DFT results

With r2SCAN+rVV10 with HSE06 band edges, we obtain for a vacancy on the Se sublattice in Te3SeO8 [No. 2] (in the growth that favours it most) (remark: further charges may be stable; From another starting structure this defect rearranged the whole cell, so a lower form exists, its energies are upper limits, and its levels may be wrong) a formation energy at the VBM for charge state +1 of 3.07 eV, a formation energy at the VBM for charge state 0 of 3.72 eV, a formation energy at the VBM for charge state -1 of 5.41 eV, a formation energy at the VBM for charge state -2 of 6.97 eV and a formation energy at the VBM for charge state -4 of 10.56 eV. With r2SCAN, we obtain for Cd3O2 [No. 9] a DOS effective mass m_d* of the conduction band of 1.3 m_e, a N_c at 300 K of 3.7e+19 cm^-3, a ΔE to next CB of 0.84 eV, a hole eff. mass of 0.55 m_e, a hole density-of-states effective mass of 1.2 m_e and a valence band effective density of states N_v at 300 K of 3.4e+19 cm^-3. Calculations on a defect pair of a Cl dopant on an O site and a Ge dopant on an Al site in α-alumina with HSE06 (remark: shallow levels aren't counted) yield a max. stable charge state of 2 e and a lowest stable charge state of -2 e. With r2SCAN, we obtain for Zr2AuAl [No. 123] an elastic constant C11 of 138 GPa, an elastic constant C12 of 114 GPa, an elastic constant C13 of 104 GPa, an elastic constant C33 of 184 GPa, an elastic constant C44 of 88.2 GPa and an elastic constant C66 of 45.8 GPa. With r2SCAN shifted to the HSE06 gap, we obtain for cubic antiperovskite Na3OCl a RI (long-wavelength limit) of 1.61, a high-frequency dielectric constant of 2.58, a real part of the complex refractive index at 589 nm of 1.64, a V-number of 22, an E_onset (direct absorption, α = 1/μm) of 3.59 eV and a theoretical absorption edge offset above E_g of 0.01 eV. Calculations on Y2Pd6Ge [P-3m1] with r2SCAN yield a CIELAB lightness of 79, a CIE a* of 0.00, a CIE 1976 b* coordinate of 3 and a C*_ab of 3. Calculations on CuAuAg3 [No. 15] with PBEsol yield a ΔE_f of 0.01 eV per atom. Calculations on Sc3IrV4O16 [No. 12] with r2SCAN+U yield a bulk modulus B of 95 GPa. With r2SCAN, we obtain for Ca2Al7 [No. 166] a Fermi-level density of states of 0.40 per eV per atom. With HSE06 with spin–orbit coupling, we obtain for electrons in LiHSO4 [P21/c] an absolute Seebeck coefficient S(T = 900 K) at doping level N = 1e+18 cm⁻³ of -571 uV/K, an absolute Seebeck coefficient S(T = 900 K) at doping level N = 1e+19 cm⁻³ of -374 uV/K and an absolute Seebeck coefficient S(T = 900 K) at doping level N = 1e+20 cm⁻³ of -186 uV/K. With PBEsol ΔSCF, scaled to measurement, we obtain for Ca10Ac5P4NI20 [P1] (site: Ac5) an estimated energy of the first Ce³⁺ 4f–5d absorption band of 2.70 eV. Calculations on Sc3Hf5N8 [No. 166] with r2SCAN yield a bulk modulus B of 254 GPa. With r2SCAN with spin–orbit coupling, we obtain for ZnIn2Se2S2 [No. 1] an intrinsic thermopower along the most conductive direction at 900 K of -433 uV/K, a zero-doping Seebeck coefficient at 900 K in the second most conductive principal direction of -678 uV/K and a Seebeck coeff. (intrinsic, 3rd most conductive direction, 900 K) of -744 uV/K. With r2SCAN, we obtain for Ca3Ag6Ga5 [No. 59] a Fermi-level DOS projected onto Ca 3d orbitals (per eV per Ca atom) of 0.33, a Fermi-level DOS projected onto Ag 4d orbitals (per eV per Ag atom) of 0.063, a Fermi-level DOS projected onto Ga 4s orbitals (per eV per Ga atom) of 0.048 and a Fermi-level DOS projected onto Ga 4p orbitals (per eV per Ga atom) of 0.56. With HSEsol, we obtain for CsAgAu2Se2 [No. 12] a theoretical max. energy gap near E_F of 2.260 eV and a theoretical E_LUMO − E_HOMO of 2.260 eV. Calculations on zavaritskite (bismuth oxyfluoride) with r2SCAN+D4 yield a shear modulus of 34 GPa and a Young's modulus of 93 GPa. When TiSi (Pnma) is measured, a = 6.55, b = 3.64, c = 4.99 Å (published cell of synthetic TiSi, on the paper's own axes). Calculations on B27 titanium monosilicide with r2SCAN-L yield a unit-cell parameter a of 6.518 Å, a cell length b of 3.632 Å and a unit-cell parameter c of 4.980 Å. Calculations on ZrPdGe [Pnma] with r2SCAN with spin–orbit coupling (remark: The undoped crystal's own electrons and holes change the coefficient by 10 μV/K or more up to 10²⁰ per cm³ at 300 K, up to 10²¹ at 600 K and up to 10²¹ at 900 K, and the second set's often at heavier doping and lower temperature too. Those values, of which some even have their sign reversed, hang on the overlap, and on giving electrons and holes the same relaxation time. HSE06 gives these bands no gap) yield a σ/τ (undoped, 300 K) of 17 ×10¹⁸ per Ω m s, a σ/τ (undoped, 600 K) of 21 ×10¹⁸ per Ω m s and a σ/τ (undoped, 900 K) of 28 ×10¹⁸ per Ω m s. With r2SCAN with spin–orbit coupling, we obtain for electrons in the conduction band of CsNaSe [No. 129] an absolute Seebeck coefficient S(T = 300 K) at doping level N = 1e+18 cm⁻³ of -328 uV/K, an absolute Seebeck coefficient S(T = 300 K) at doping level N = 1e+19 cm⁻³ of -148 uV/K and an absolute Seebeck coefficient S(T = 300 K) at doping level N = 1e+20 cm⁻³ of -65 uV/K. With r2SCAN, we obtain for magnesium pyroborate (Mg2B2O5) [No. 2] (at 300 K) a third-order anharmonic force in classically sampled thermal configurations as a percent of the harmonic force of 13, a percentage of the inverse lifetime of heat-carrying phonons due to four-phonon collisions of 8 and a Wigner coherence term as a percentage of total κ_L of 5. With r2SCANh, we obtain for SrTa2O6 [Pnma] a ΔE_f of -3.31 eV per atom. With r2SCAN, we obtain for ZrTi7N8 [No. 225] a ħω_p (intraband, unscreened) of 7.22 eV, a lowest bulk plasmon energy of 2.75 eV, a transparency window width above the plasmon energy of 0.00 eV, a quasi-static Q_LSPR (−ε_1/ε_2) at 633 nm of 4.1, a fraction of incident sunlight absorbed by an opaque specimen of 23 % and a visible light transmission (VLT) through a 10 nm film of 72 %. With r2SCAN, we obtain for AgAsO3 [R-3] a ⟨q_Bader⟩(Ag) of 0.71 e, a ⟨q_Bader⟩(As) of 2.84 e and a ⟨q_Bader⟩(O) of -1.18 e. In the lab, PdTe2 (P-3m1) shows a linear thermal expansion coefficient of 12 10⁻⁶/K (Cd(OH)2 (C6) type, along a, 293 to 847 K, high-temperature X-ray diffraction). Calculations on palladium ditelluride (PdTe2) [No. 164] with r2SCAN+rVV10 yield a mean coefficient of linear thermal expansion at 100 K of 10.8 ppm/°C, a mean coefficient of linear thermal expansion at 200 K of 12.4 ppm/°C, a mean coefficient of linear thermal expansion at 300 K of 12.8 ppm/°C, a mean coefficient of linear thermal expansion at 400 K of 12.9 ppm/°C, a mean coefficient of linear thermal expansion at 500 K of 13.0 ppm/°C and a mean coefficient of linear thermal expansion at 700 K of 13.1 ppm/°C.